{"compound": "Cu3CdMn4O12", "space_group": "Im-3", "method": "a Pourbaix diagram (r2SCAN, with tabulated energies of ions and oxides)", "peak proportion of atoms other than oxygen and hydrogen passing into solution or the gas phase in the 0.6 to 1.5 V window at pH 14 [%]": 100, "volume ratio of oxygen-containing solid products to the parent phase at its least stable potential between 0.6 and 1.5 V at pH 14": 0.0, "highest energy above the Pourbaix hull at pH 14 for potentials from 0.6 to 1.5 V [eV/atom]": 0.14}